Calculated properties

With r2SCAN+DMFT at 600 K with a fixed double counting, we obtain for Mn2Co3Si (P63/mmc) (double counting: fixed, bands: r2scan, kelvin: 600) a magnetic-ion share of the DMFT DOS at the gap edge where that share is smaller (0 if gapless or if a wide band sets the gap) of 0.00 % and a mean long-time local moment on manganese in dynamical mean-field theory of 3.29 Bohr magnetons. Calculations on In in place of Si at the interface of NiSi(001) on Si(001) (1.12×10¹⁴ per cm²) with HSE06 (remark: an idealized interface; the same calculation in r2SCAN failed its lab check) yield an n-type Schottky barrier height of 0.86 eV and a Schottky barrier height to p-type material, φBp of 0.29 eV. With r²SCAN, we obtain for Sc2Co2Sn (Immm) a mass density of 6.28 g/cm³. With r²SCAN, we obtain for Li3RuO4 (P2/c) an average on-site IFC (Li) of 52 N/m, an average on-site IFC (Ru) of 594 N/m and an average on-site IFC (O) of 200 N/m. Calculations on K3AgCu2Cl8 (C2/m) with r2SCAN+U+rVV10 yield an enthalpy of formation of -1.32 eV atom⁻¹. With HSE06, we obtain for Mg2CdHgSe4 (Cm) an enthalpy of formation of -0.97 eV atom⁻¹. Calculations on n-type conduction in ordered Cd0.2Zn0.8S (P3m1) with HSE06 + spin-orbit coupling yield a S at carrier concentration 1e+18 cm⁻³ and T = 600 K of -393 μV/K, a S at carrier concentration 1e+19 cm⁻³ and T = 600 K of -200 μV/K and a S at carrier concentration 1e+20 cm⁻³ and T = 600 K of -46 μV/K. With r²SCAN, we obtain for Mg2Pd5P (Pbam) an electronic density of states at the Fermi level N(EF) of 0.36 per eV per atom. With r2SCAN+D4, we obtain for C6H8BN3 (Cc) a volume of 9.2 Å^3/atom. With r²SCAN, we obtain for CaIr2Ge4 (Pnma) a product of resistivity and electron mean free path along the least favourable axis of 67.4 ×10⁻¹⁶ Ω m². With r²SCAN, we obtain for AlPS4 (I-4) an energy above hull (E_hull) of 15 meV per atom, a cohesive energy Ec of 3.82 eV atom⁻¹ and a mass density of 2.26 g/cm³. With r2SCAN+U, we obtain for Sr3LaMn2O8 (Amm2) a spontaneous magnetization of 0.44 T and a spin polarisation P(EF) of 100 %. Calculations on PbFCl-type samarium oxychloride with r²SCAN yield an electron Fröhlich coupling constant of 2.29, a polaron binding energy for electrons of 103 meV, an electron polaron mass of 0.81 m_0 and an average LO phonon energy of 43 meV. With HSE06, we obtain for Na4Cu6Mg2As4S13 (I-42m) a net magnetization of 0.00 μB per atom. Calculations on Ni9O14 (P-1) with r2SCAN+U yield a net magnetization of 0.00 μB per atom. With HSE06, we obtain for NiPt3O8 (R-3m) a calculated electronic band gap of 1.89 eV. Calculations on ordered GaP0.8Sb0.2 (Cm) with PET-OMAD-S (machine-learned potential) yield a volume of 21.5 Å^3/atom. Calculations on the Pt_{Zn} defect in Sr3ZnPtO6 (R-3c) with DD-RSH-CAM yield a (0/+2) CTL above the VBM of 1.29 eV, a (0/+2) CTL below the CBM of 4.38 eV, a (-1/0) CTL above the VBM of 4.10 eV, a (-1/0) CTL below the CBM of 1.57 eV, a (-2/-1) CTL above the VBM of 4.89 eV and a (-2/-1) CTL below the CBM of 0.78 eV. Calculations on Ti7TaC8 (Fm-3m) with r²SCAN yield an intraband plasma frequency Ωp of 4.5 eV, an RMS Fermi speed of 0.70 ×10⁶ m/s, an ω_log of 46 meV, a root-mean-square phonon energy ħω_2 weighted by electron–phonon coupling of 57 meV, an Eliashberg function moment 2∫ω α²F(ω) dω of 960 meV² and a λ-weighted median phonon energy of 64 meV. Calculations on WMoTe2Se2 (P3m1) with r2SCAN+rVV10 yield an average on-site IFC (W) of 316 N/m, an average on-site IFC (Mo) of 301 N/m, an average on-site IFC (Te) of 182 N/m and an average on-site IFC (Se) of 180 N/m. With HSE06, we obtain for the Ni_{Fe} defect in Fe2O3 (ferric oxide) (R-3c) (sublattice concentration 1/16) a net spin magnetisation per cell of 60 Bohr magnetons and a maximum atom-resolved spin moment of 4.171 Bohr magnetons. With r²SCAN, we obtain for Co0.63B0.22Zr0.15 glass (remark: a learned potential made the glass) a ρ of 7.87 g/cm³. With r²SCAN, we obtain for AlTi4N3 (P63/mmc) a dν/dP of the highest-wavenumber mode of 3.8 cm-1/GPa, a mode gamma of the highest-energy phonon of 1.30, a minimum Grüneisen coefficient of vibrational modes with wavenumbers of at least 50 cm-1 of 1.1 and a bulk modulus (K) of 212 GPa. In experiments on AlTi4N3 (P63/mmc), the bulk modulus is 216 GPa (powder, synchrotron X-ray diffraction in a diamond anvil cell to 55 GPa). Calculations on the C_{O} defect in anhydrite (calcium sulfate) (Cmcm) (Wyckoff site 8f, x = 0, y = 0.2, z = 0.58) with r2SCAN with HSE06 band edges yield a zero-phonon energy for electron capture at a centre of charge +1 of 5.09 eV, a dFC (electron capture, initial charge state +1) of 1.10 eV, a mean phonon energy Eph for capture of an electron by the +1 charge state of 102 meV, a lower-bound estimate of the Huang–Rhys parameter S for electron trapping in charge state +1 of 10.8, a classical electron capture barrier ΔEb (initial charge +1) of 3.61 eV and an emission maximum assuming radiative electron capture by a center of charge +1 of 3.99 eV.